Calculated properties

- Pt2Si in No. 139, at 2.5 gigapascals: r2SCAN meta-GGA lattice parameter a 3.936 Å, cell length c 5.928 Å, density ρ 15.12 g cm⁻³, mean NN distance 2.464 Å, shortest Si–neighbor distance in the first coordination shell 2.464 Å, longest Si bond length in the first coordination shell 2.464 Å; vs lab value: Pt2Si (I4/mmm) at ambient pressure: density = 16.268 g/cm³ (X-ray); Pt2Si (I4/mmm) at ambient pressure: a = 3.948, c = 5.963 Å (diffraction)
- SrCaMnTiO6 in No. 28: r2SCAN+U volume 11.2 Å^3/atom
- Mn2FeGa in No. 63: r2SCAN meta-GGA density ρ 7.40 g cm⁻³, cohesive energy per atom 3.60 eV atom⁻¹, DOS at the Fermi level 0.64 per eV per atom
- alpha-Sn, at 2 gigapascals: GGA-PBEsol volume 33.5 Å^3/atom; vs lab value: Sn (Fd-3m) at ambient pressure: volume = 34.19 Å³/atom (diffraction)
- LiScS2 in No. 166, ε_[1-100] = +0.75%, uniaxial: PW91 theoretical band-gap energy 1.42 eV
- TiMo2 in P-3m1: r2SCAN meta-GGA (remark: without LO-TO splitting) highest optical phonon frequency at Γ 251 1/cm
- RhI2Cl in No. 15: r2SCAN+rVV10 volume 29.1 Å^3/atom
- Li10Zn2O7 in No. 119: r2SCAN meta-GGA density ρ 3.11 g cm⁻³, energy above the convex hull of competing phases 35 meV per atom, cohesive energy per atom 3.93 eV atom⁻¹
- B2 AuLu in Pm-3m: PET-OMAD-S (machine-learned potential) polycrystalline longitudinal sound velocity 3.125 km s⁻¹, shear sound speed (polycrystalline) 1.536 km s⁻¹, Debye temperature from elastic constants 185.5 K
- RuNi in No. 123: GGA-PBEsol (remark: doubtful) Fermi-surface average of v_F 3.638 10⁵ m/s
- AlMo3 in No. 123: GGA-PBE wavenumber of the lowest-lying optical phonon at the Brillouin zone centre (negative if imaginary) 148.6 1/cm
- LuNiPb in No. 216: GGA-PBEsol logarithmically averaged phonon energy ħω_log 10.7 meV, intrinsic London penetration depth 62 nm, clean-limit coherence length 207 nm, Fermi-surface variation of the superconducting energy gap Δ 31 %, λ⟨ω²⟩ 109 meV²
- Pd2Cu3Zn4In in No. 123: r2SCAN meta-GGA volume 13.8 Å^3/atom
- NaTl2VSe4 in No. 121, start: r²SCAN: G0W0 from r2SCAN G0W0-corrected r2SCAN minimum direct band gap 2.18 eV, E_g,dir − E_g (G0W0 on r2SCAN) 0.02 eV
- NiAl2O4 in No. 160: r2SCAN+U density ρ 4.46 g cm⁻³, energy above the convex hull of competing phases 58 meV per atom; vs lab value: NiAl2O4 (spinel, Fd-3m): density = 4.45 g/cm³
- UFeNiSi2 in No. 129: r2SCAN meta-GGA largest local moment 2.00 μ_B, magnetisation μ_0M 0.00 T, modulus of the electron spin polarization P(E_F) 0.0 %, lowest energy among non-FM spin configurations, referenced to FM -63.7 meV per magnetic atom
- Yb3GeO in No. 62, (010) slab: r2SCAN+rVV10 surface energy per unit area 1.08 J m-2
- CaAl2O4 in No. 13: r2SCAN meta-GGA density ρ 3.45 g cm⁻³, energy above the convex hull of competing phases 35 meV per atom, cohesive energy per atom 6.24 eV atom⁻¹; vs lab value: CaAl2O4 (monoclinic, P21/c): density = 2.98 g/cm³ (298 K)
- CaBiI in No. 129: r2SCAN meta-GGA spectral width of the transparent region above the lowest plasmon frequency 0.00 eV, spectral bandwidth of optical hyperbolicity 2.03 eV, metric chroma (C*) 32, L* colour parameter 74, a* 13, b* color value (+ yellow, − blue) 29
- ScHS2 in No. 36: vdW-DF3-opt2 density ρ 2.37 g cm⁻³, energy above the convex hull of competing phases 33 meV per atom
- K2PdI4 in No. 123: HSE06 hybrid DFT theoretical smallest direct band-gap energy E_g,dir 1.92 eV
- AuCu3-type YPt3: optB88-vdW volume 17.6 Å^3/atom; vs lab value: volume = 16.84 Å³/atom (diffraction)
- MoTeSe in No. 164: HSE06 hybrid DFT theoretical band-gap energy 0.96 eV
- NbP2 in No. 12, lattice parameters set to NbAs2 values: GGA-PBEsol theoretical band-gap energy 0.00 eV